r2SCAN+U+rVV10 run on PaTiBr6 (C2/m) finished: cell volume per atom = 31.9 A^3/atom
r2SCAN+rVV10 run on NpGaIn2Br6 (R3, no. 146) finished: cell volume per atom = 35.4 A^3/atom
GFN1-xTB (tight binding) run on Ge5Si2C (Cmm2, no. 35) finished: cell volume per atom = 20.4 A^3/atom
PET-OMat-S (machine-learned potential) run on GaZnSr (Imm2, no. 44) finished: cell volume per atom = 24.3 A^3/atom
PBEsol run on Al2In2AsSb3 (P3m1, no. 156) finished: cell volume per atom = 30.3 A^3/atom
Stillinger-Weber (force field) run on Zn3HgSTe3 (R3m, no. 160) finished: cell volume per atom = 27.1 A^3/atom
r2SCAN run on InSr12Ba3 (P4/mmm, no. 123) finished: cell volume per atom = 54.1 A^3/atom
r2SCAN run on Ag10YCa (Pmmm, no. 47) finished: cell volume per atom = 20.5 A^3/atom
r2SCAN+rVV10 run on PbGd2At2 (P-3m1, no. 164) finished: cell volume per atom = 37.9 A^3/atom
r2SCAN run on BaZnCr2O8 (R-3) finished: cell volume per atom = 13.3 A^3/atom
r2SCAN run on AlB2-type Al2Th finished: cell volume per atom = 23.4 A^3/atom; vs lab value: volume = 23.13 Å³/atom (diffraction)
r2SCAN-L run on RhCaAs (P4_2/mmc, no. 131) finished: cell volume per atom = 25.0 A^3/atom
PBEsol run on MgCd2Se3 (Cmc21) finished: cell volume per atom = 27.4 A^3/atom
r2SCAN run on Mg2O (Fm-3m, no. 225) finished: cell volume per atom = 14.2 A^3/atom
r2SCAN run on Al3Ni2Ru (P4/mmm, no. 123) finished: cell volume per atom = 12.3 A^3/atom
HSE06 run on AlIn7As8 (F-43m, no. 216) finished: cell volume per atom = 27.7 A^3/atom
r2SCAN run on Pb4AuPd (I422, no. 97) finished: cell volume per atom = 25.0 A^3/atom
r2SCAN run on Co6Fe (I4/mmm, no. 139) finished: cell volume per atom = 11.1 A^3/atom
r2SCAN run on RhCoYGe2 (I-4m2, no. 119) finished: cell volume per atom = 16.8 A^3/atom
MS0 run on L12 Pd3Cr (Pm-3m, no. 221), -0.5% axial strain in the [001] direction finished: cell volume per atom = 14.4 A^3/atom
HSE06+D3 run on C4H4Cl2HgN2O (P21/c), at 1.5 GPa finished: cell volume per atom = 12.5 A^3/atom; vs lab value: C4H4Cl2HgN2O (P21/c) at ambient pressure: volume = 13.60 Å³/atom (295 K, diffraction)
OFR2 run on W2LaSi2C (P4/mmm, no. 123) finished: cell volume per atom = 16.2 A^3/atom
PET-MAD-S 1.6 (machine-learned potential) run on GaV4Ge (P4/mmm, no. 123) finished: cell volume per atom = 13.7 A^3/atom
HSE06 run on Ta4Ir (I4/m) finished: cell volume per atom = 17.1 A^3/atom